formula, source, volume of the conventional unit cell
"KCu3S2 (C2/m, 24 atoms per cell, diffraction)", lab-measured, "437.4 Å³, or 18.23 Å³ per atom"
"ThB4 (UB4 type, P4/mbm, 20 atoms per cell, X-ray diffraction)", lab-measured, "216.2 Å³, or 10.81 Å³ per atom"